Computed values

PBEsol run on BiIn2LaTe4 in P2/m, #10, +1.2% biaxial strain in the (001) plane finished: lowest zone-center optical phonon frequency (negative if imaginary) = 22.02 cm⁻¹
BEEF-vdW run on CoCrFeSi in F-43m, #216 finished: lowest zone-center optical phonon frequency (negative if imaginary) = 255.1 cm⁻¹
r²SCAN+D3(BJ) run on GaNbO4 in Cmcm finished: lowest zone-center optical phonon frequency (negative if imaginary) = 132.8 cm⁻¹, one-third of the trace of the high-frequency dielectric tensor = 3.891, static refractive index n(0) averaged over directions = 1.973
PBEsol run on akimotoite (MgO3Si) in R-3, #148 finished: lowest zone-center optical phonon frequency (negative if imaginary) = 279.4 cm⁻¹, one-third of the trace of the high-frequency dielectric tensor = 3.205, static refractive index n(0) averaged over directions = 1.790 [observed: MgO3Si (Pbca): electronic permittivity 2.69 (along b, 60 K, polarised infrared reflectance); MgO3Si (clinoenstatite): refractive index 1.66 (at 589 nm, single listed index)]
MACE-MPA-0 (machine-learned potential) run on Hg3S2Te4Zn3 in P3m1, #156 finished: lowest zone-center optical phonon frequency (negative if imaginary) = 18.12 cm⁻¹
PBEsol run on Sb2ZrO5 in Cmc21 finished: lowest zone-center optical phonon frequency (negative if imaginary) = 52.97 cm⁻¹, one-third of the trace of the high-frequency dielectric tensor = 5.784, static refractive index n(0) averaged over directions = 2.405
PBEsol run on Al2N5Sc3 in R-3m, #166 finished: lowest zone-center optical phonon frequency (negative if imaginary) = 121.7 cm⁻¹, average κ_L at room temperature = 21.60 W m⁻¹ K⁻¹, in-plane (⊥ c) lattice thermal conductivity at room temperature = 22.28 W m⁻¹ K⁻¹, directionally averaged lattice thermal conductivity at room temperature without isotope scattering = 21.61 W m⁻¹ K⁻¹
HSE06 run on CdF4Rb2 in I4/mmm, #139 finished: lowest zone-center optical phonon frequency (negative if imaginary) = 50.80 cm⁻¹
SevenNet-0 (machine-learned potential) run on VB2 in R-3m, +1.6% uniaxial strain along [0001] finished: lowest zone-center optical phonon frequency (negative if imaginary) = 166.8 cm⁻¹
PBEsol+SOC run on rock-salt InSe in Fm-3m, +1.5% biaxial strain in the (001) plane finished: lowest zone-center optical phonon frequency (negative if imaginary) = 78.81 cm⁻¹
PBEsol run on InZnZr2 in Pmmm, #47 finished: lowest zone-center optical phonon frequency (negative if imaginary) = 116.0 cm⁻¹, electron-phonon coupling constant λ = 0.368, electronic mean free path ℓ at room temperature = 6.018 nm
r2SCAN run on As3B2Ga2Sb in R3m, #160 finished: lowest zone-center optical phonon frequency (negative if imaginary) = 57.05 cm⁻¹
r²SCAN+rVV10 run on Mo2SSe7Sn2 in P3m1, #156 finished: lowest zone-center optical phonon frequency (negative if imaginary) = -33.54 cm⁻¹
PET-OMat-S (machine-learned potential) run on Cu2InO6Sb in R3, #146 finished: lowest zone-center optical phonon frequency (negative if imaginary) = 75.31 cm⁻¹
MACE-MPA-0 (machine-learned potential) run on BaO4PtRb2 in I-4m2, #119, on the lattice of K2BaPtO4 finished: lowest zone-center optical phonon frequency (negative if imaginary) = 39.04 cm⁻¹
HSE06 run on PtW5 in Cmmm, #65 finished: lowest zone-center optical phonon frequency (negative if imaginary) = -54.60 cm⁻¹